Laboratory data

composition	bulk modulus (experimental) [GPa]
Ir4B5 (Pnma, powder)	249